With PBEsol, we obtain for LiTi3O6 (Cm) a V/N of 10.2 Å³/atom.
Calculations on Ca2MgNP (P4/mmm) with vdW-DF yield a V/N of 19.6 Å³/atom.
Calculations on trigonal Sn$_2$PtS$_3$Se$_3$ (P3m1) with rev-vdW-DF2 yield a V/N of 22.9 Å³/atom.
Calculations on monoclinic Au$_2$ZnGa$_8$ intermetallic (C2/m) with r2SCAN yield a V/N of 18.8 Å³/atom.
Calculations on Ba3Zn2P4 (C2/m) with r²SCAN+rVV10 yield a V/N of 25.5 Å³/atom.
With r²SCAN+rVV10, we obtain for orthorhombic NaGe$_3$As$_3$ (Pmc2$_1$) a V/N of 24.2 Å³/atom.
Calculations on Rb3CuSe2 (R-3c) with r²SCAN+rVV10 yield a V/N of 37.2 Å³/atom.
Experimentally, Ni3Fe (Pm-3m) has a volume of 11.14 Å³/atom (diffraction). With r²SCAN+rVV10, we obtain for L12 Ni3Fe (Pm-3m) a V/N of 10.7 Å³/atom.
Measurements on Zr3Al (Pm-3m) find a volume of 21.18 Å³/atom (diffraction). With revPBE+D3, we obtain for L12 Zr$_3$Al a V/N of 19.8 Å³/atom.
With PBEsol, we obtain for cubic TiTaMnNi intermetallic (F$\bar{4}$3m) a V/N of 13.4 Å³/atom.
With r2SCAN, we obtain for tetragonal YHfNi$_2$ intermetallic (P4/mmm) a V/N of 17.5 Å³/atom.
Calculations on BaPdGe3 (I4mm) with r2SCAN yield a V/N of 21.8 Å³/atom.